Simulation summary

crystal & symmetry & functional & remark & result & measured \\
\hline
delafossite AgInO2 & R-3m & HSE06 & - & atomic volume 14.8 Å^3/atom & volume 14.63 Å³/atom (diffraction) \\
Bi₂Mg₂Yb & P3̄m1 & r2SCAN with spin–orbit coupling & The undoped crystal's own electrons and holes change the coefficient by 10 μV/K or more up to 10²¹ per cm³ at 300 K, up to 10²¹ at 600 K and up to 10²¹ at 900 K, and the second set's often at heavier doping and lower temperature too. Those values, of which some even have their sign reversed, hang on the overlap, and on giving electrons and holes the same relaxation time. r2SCAN can close a real gap; The holes are so heavy that they may hop rather than move in bands, which the calculation assumes & relaxation-time-normalized electrical conductivity of the undoped crystal at 300 K 23 ×10¹⁸ per Ω m s; relaxation-time-normalized electrical conductivity of the undoped crystal at 600 K 49 ×10¹⁸ per Ω m s; relaxation-time-normalized electrical conductivity of the undoped crystal at 900 K 76 ×10¹⁸ per Ω m s & - \\